Compound; Symmetry; Case; observed; Functional; Remark; Result
tetragonal Y2O2Te; I4/mmm; Y(i); -; r²SCAN with HSE06 band edges; further charges may be stable; "zero phonon line (electron capture at charge +3) 0.89 eV; relaxation energy (electron capture at charge +3) 0.41 eV; mean phonon energy (electron capture at charge +3) 30 meV; lower bound on the Huang Rhys factor (electron capture at charge +3) 13.5; classical barrier to nonradiative capture (electron capture at charge +3) 0.15 eV; emission peak if radiative (electron capture at charge +3) 0.49 eV"
orthorhombic Mg2GaPN4; Pmn21; -; -; r²SCAN; -; distance to the next valence band 0.40 eV
Pt; -; -; -; MS1; -; density of states within about 0.4 eV of the Fermi level 1.438 states/eV per atom
C6H7N5O4S; P-1; -; -; r²SCAN+rVV10; -; hole mass (at 11° from [110]) 25 m_e
tetragonal ZrAg4; I4/m; -; -; r²SCAN; -; formation energy -0.02 eV/atom
AgSbTe2; P4/mmm; -; -; r²SCAN+rVV10; -; "electrons per atom (filled shells, Ag 4d) 9.9; band centre from the Fermi level (filled shells, Ag 4d) -4.12 eV; electrons per atom (filled shells, Sb 5s) 1.8; band centre from the Fermi level (filled shells, Sb 5s) -9.28 eV; electrons per atom (filled shells, Sb 5p) 2.9; electrons per atom (filled shells, Te 5s) 1.9"
amorphous Ge0.3In0.29Sn0.29Zn0.12O1.735; -; -; -; r²SCAN+rVV10; "a learned potential made the glass; this method failed its lab check; its conductivities tend to be low"; "Allen-Feldman thermal conductivity (100 K) 0.410 W/(m K); Allen-Feldman thermal conductivity (150 K) 0.532 W/(m K); Allen-Feldman thermal conductivity (200 K) 0.612 W/(m K); Allen-Feldman thermal conductivity (250 K) 0.668 W/(m K); Allen-Feldman thermal conductivity (400 K) 0.757 W/(m K); Allen-Feldman thermal conductivity (500 K) 0.784 W/(m K)"
L10 NiZn; -; -; -; r²SCAN; -; magnetic moment 0.00 μB/atom
HfSe; P-6m2; -; -; r²SCAN+rVV10; -; bulk modulus 140 GPa
tetragonal Sc5SiS4; I4/m; spin-orbit: if heavy; -; r²SCAN; -; "phonon-limited resistivity at 300 K along the best direction in r2SCAN, with any correction for spin-orbit coupling 19.28 μΩ cm; ratio of the highest to the lowest resistivity by direction in r2SCAN, with any correction for spin-orbit coupling 1.23; phonon-limited resistivity at 77 K by Ziman's formula 2.38 μΩ cm; rise of the phonon-limited resistivity with temperature at 300 K in r2SCAN, with any correction for spin-orbit coupling 0.386 % per K; Drude lifetime of the electrons at 300 K in r2SCAN, with any correction for spin-orbit coupling 9.7 fs; plasma energy in r2SCAN, with any correction for spin-orbit coupling 4.79 eV"
orthorhombic Yb2PtGe6; Amm2; -; -; r²SCAN; -; density 8.94 g/cm³
CsSCN; Pnma; (110) surface; -; r²SCAN+rVV10; -; surface energy 0.26 J/m2
cubic TbOsGa3; Pm-3m; -; -; r²SCAN; -; states at the Fermi level 0.39 per eV per atom
cubic La4SeS3; Pm-3m; -; -; r²SCAN+rVV10; -; states at the Fermi level 0.58 per eV per atom
amorphous Ge18S26Se29Te27; -; -; -; r²SCAN+rVV10; a learned potential made the glass; static dielectric constant 11.8
hexagonal WNiP; P-62m; (11-21) face; -; RPBE; -; "adsorption energy of O by RPBE -1.12 eV; adsorption energy of N by RPBE -1.29 eV; adsorption energy of N less that of O by RPBE -0.169 eV"
Au2Al2SSe3; C2; -; -; rVV10+U; -; volume 24.0 Å³/atom
monoclinic Ca(BF4)2; C2/m; -; Ca(BF4)2 (Pbca): volume 12.56 Å³/atom (diffraction); r²SCAN+rVV10; -; volume 10.8 Å³/atom
monoclinic Cr2RuRh; Cm; -; -; r²SCAN; -; "field gradient Vzz (Ru) -0.72 ×10²¹ V/m²; field gradient's asymmetry (Ru) 0.48; quadrupole coupling size (Ru) 8.04 MHz; highest NQR line (Ru) 2.31 MHz; field gradient Vzz (Rh) -2.44 ×10²¹ V/m²; field gradient's asymmetry (Rh) 0.61"
tetragonal SrAu2InAl; P4/nmm; (100) face, terminated by SrAu2InAl over SrAu2InAl; -; r²SCAN; -; work function 3.83 eV
tetragonal FePd; I41/amd; -0.5% biaxial strain in the (001) plane; -; LAK; -; calculated band gap 0.00 eV
monoclinic Eu3Ga2P4; C2/c; -; volume 24.00 Å³/atom (90 K, diffraction); r²SCAN; -; volume 23.5 Å³/atom
tetragonal MnFeZn4; P4/mmm; -; -; GGA-PBEsol; -; volume 12.8 Å³/atom
Pt2GaSn; Pnma; -; -; r²SCAN; -; states at Fermi level with spin-orbit coupling 0.36 per eV per atom
Zn4SSe2Te; Amm2; -; -; BEEF-vdW; -; "hole mass (harmonic mean over directions) 0.220 m_e; shear modulus (Hill average) 25.73 GPa; Young's modulus (Hill average) 66.26 GPa; highest zone-centre vibration of the computed cell 258.4 cm⁻¹; Poisson's ratio (Hill average) 0.288; longitudinal speed of sound in a polycrystal 4.207 km/s"
tetragonal VCoGa5; P4/mmm; -; -; r²SCAN + spin-orbit coupling; -; orbital moments (spins along a, V) -0.024 μB
C-type Tm2Si2O7; -; n-type conduction; -; HSE; -; "Seebeck coefficient at 300 K (doping 1e+18 per cm³) -401 μV/K; Seebeck coefficient at 300 K (doping 1e+19 per cm³) -210 μV/K; Seebeck coefficient at 300 K (doping 1e+20 per cm³) -67 μV/K"
Sc5BiSe4; Immm; -1% biaxial strain in the (001) plane; -; r²SCAN; -; "lattice constant a 3.904 Å; lattice constant b 5.544 Å; lattice constant c 19.83 Å; density 5.801 g/cm³; mean distance to the nearest neighbour 2.731 Å; shortest distance from Bi to its first shell of neighbours 2.772 Å"
WO2; I41/amd; -; -; r²SCAN+rVV10; doubtful; density of states within about 0.2 eV of the Fermi level 0.276 states/eV per atom
AgBi(SeO4)2; I-4; -; -; r²SCAN; -; formation energy -0.80 eV/atom
CsRbMg3SiAs4; P2; -; -; GGA-PBEsol; -; electron effective mass 0.21 m_e
largely disordered Al3Pb/amorphous HfO2 gate stack; -; -; -; r²SCAN; "a learned potential made the glass; this method failed its lab check"; effective work function 3.562 eV